First-principles data

r2SCAN+D3(BJ) gives a freestanding sheet of ZrSe2Br2 in P-1 (1L) a calculated band gap of 1.7 eV.
HSE06 gives C28H30N4O4 in P-1 a calculated band gap of 3.5 eV.
HSE06 gives ErAgSn in P63mc (remark: 4f levels left out) a calculated band gap of 0.0 eV.
HSE06 predicts that ordered CdS0.5Se0.5 in P-4m2 has a calculated band gap of 1.7 eV.
evGW0@r2SCAN gives Sr2CaTe3 in P-3m1 a calculated band gap of 3.3 eV.
r2SCAN+rVV10 gives C11H11N3O3 in P21 a calculated band gap of 1.8 eV.
HSE06 predicts that RbCu2UBr8 in P-1 has a calculated band gap of 0.2 eV.
r2SCAN gives SrNiGe in C2/m a calculated band gap of 0.0 eV.
HSE06 gives Sc6Ir3Cu2Ag in Immm a calculated band gap of 0.0 eV.
rev-vdW-DF2 gives ScLi2Sb in P4/mmm a calculated band gap of 0.0 eV.
LDA predicts that ZrCuAg2 in I-4m2 has a calculated band gap of 0.0 eV.
HSE06 predicts that Ag2CdSnSe2S2 in Pm has a calculated band gap of 0.3 eV.
HSE06 gives Mo2S7 in P3 a calculated band gap of 1.5 eV.
HSE06 gives SrBi7Ti6O24 in P1 a calculated band gap of 0.8 eV.
r2SCAN0 predicts that Ba2YInTe5 in Cmc2_1 has a calculated band gap of 2.4 eV. In the lab, it shows a band gap of 1.36 eV (powder, diffuse reflectance).
HSE06 gives C7H4CdN4O3 in P21/c a calculated band gap of 4.5 eV.
PBEsol+DMFT predicts that TiCu4Al in Cmmm has a calculated band gap of 0.0 eV.
QSGW predicts that InAlP2 in P3m1 (-2.25% uniaxial strain along [0001]) has a calculated band gap of 2.5 eV. Measurements on Al0.5In0.5P (alloy, F-43m) find a smallest direct gap of 2.61 eV (film, 6e+17 carriers per cm³, p-type cladding layer in laser structure, photoreflectance).
HSE06 predicts that KAlF4 in P4/mbm has a calculated band gap of 9.5 eV.
HSE06 gives RbMgTlF4 in I4mm (biaxially strained by +2.4% in the (001) plane, cell otherwise fixed) a calculated band gap of 5.5 eV.
r2SCAN gives Ni3AuN in Pmmm a calculated band gap of 0.0 eV.
r2SCAN predicts that K3Sc(PO4)2 in P-3 has a calculated band gap of 5.0 eV.
HSE06 gives Y3GeS6 in Cmc2_1 a calculated band gap of 0.0 eV.
HSE06 gives PbHfO3 in C2/m a calculated band gap of 3.2 eV. Experiment gives PbHfO3 (perovskite, Pbam) a band gap of 3.4 eV (optical measurement).
r2SCAN gives CrNi12Cu3 in P4/mmm a calculated band gap of 0.0 eV.
LDA predicts that Al3N2As in I-4m2 ((001) biaxial strain, ε = -0.75%) has a calculated band gap of 0.0 eV.
HSE06 predicts that CTe8S7O32 in P1 has a calculated band gap of 4.4 eV.
RS-DDH gives BeH2 in I-42d (-2.4% uniaxial strain along [100]) a calculated band gap of 6.9 eV.
HSE06 predicts that Na2AgCeCl8 in P-1 has a calculated band gap of 1.6 eV.
rev-vdW-DF2 gives Pb2La4I2Cl in P-3m1 a calculated band gap of 0.0 eV.
evGW0@r2SCAN predicts that ordered InP0.875Sb0.125 in P-4m2 has a calculated band gap of 1.0 eV.
r2SCAN gives Zr4Co3Ir in Pmmm a calculated band gap of 0.0 eV.